Computed values

B1 lithium chloride | PBEsol (remark: without LO-TO splitting) | highest Γ-point phonon frequency: 209 cm-1; vs measured: LiCl (Fm-3m): highest zone-centre phonon = 201 cm⁻¹ (film, far-infrared transmission)
aluminum (Al) in Fm-3m, No. 225, at 12 GPa | PBEsol | mean atomic volume: 14.5 A^3/atom; vs measured: Al (Fm-3m) at ambient pressure: volume = 16.60 Å³/atom (diffraction)
sodium ferrite (NaFeO2) in R-3m, No. 166, -0.8% uniaxial strain along [0001] | CHGNet 0.3.0 (machine-learned potential) | strain energy per atom: 0.254 meV atom⁻¹ | σ_uniaxial (tensile > 0): -0.915 GPa
strontium subnitride (Sr2N) in R-3m, No. 166 | PET-OMAD-S (machine-learned potential) | polycrystalline shear modulus in the Voigt-Reuss-Hill approximation: 8.00 GPa | Young's modulus E in the Hill approximation: 20.43 GPa | elastic stiffness constant C11: 67.44 GPa | elastic stiffness constant C12: 29.30 GPa | elastic stiffness constant C13: 0.26 GPa | elastic stiffness constant C33: 9.38 GPa
Co2FeV in P4/mmm, No. 123 | r2SCAN | crystal density: 7.95 g/cm3 | E_hull (compound itself excluded from the hull): 16 meV atom⁻¹ | energy of cohesion: 4.87 eV/atom | DOS(EF): 0.41 per eV per atom
zinc-blende BeS in F-43m, +1.6% uniaxial strain along [111] | PBEsol | lowest optical phonon frequency at Γ (imaginary shown as negative): 558.7 cm-1 | lattice thermal conductivity at room temperature, averaged over x, y and z: 166.7 W/m·K | basal-plane (⊥ c) lattice thermal conductivity at room temperature: 169.9 W/m·K | c-axis lattice thermal conductivity at room temperature: 160.2 W/m·K | orientation-averaged phonon thermal conductivity at room temperature for isotopically pure material: 182.6 W/m·K
V3PN in Cmcm | r²SCAN+rVV10 | total magnetic moment per atom: 0.00 μ_B/atom
SnCaP2 in I-42d, No. 122 | r2SCAN | electron density-of-states effective mass: 2.46 m₀ | minimum directional electron effective mass: 0.77 m₀ | maximum directional electron effective mass: 0.94 m₀ | splitting between the lowest and next conduction bands at the conduction band minimum: 0.31 eV | DOS effective mass md* for holes: 0.73 m₀ | mh* along the lightest direction: 0.29 m₀
AlInP2 in P-4m2, No. 115 | PBEsol | mean atomic volume: 22.8 A^3/atom
trinickel disulfide (Ni3S2) in R32, No. 155, (10-11) surface, 12.2 Å film | PBE | γ_surf: 0.66 J m-2
B3O3N in R3m, No. 160 | PBE | total magnetic moment per atom: 0.00 μ_B/atom
D022 titanium trialuminide, at 6 GPa | rVV10 | DOS within ~0.2 eV of EF: 0.419 states/eV per atom | mean magnitude of the group velocity on the Fermi surface: 4.713 10⁵ m/s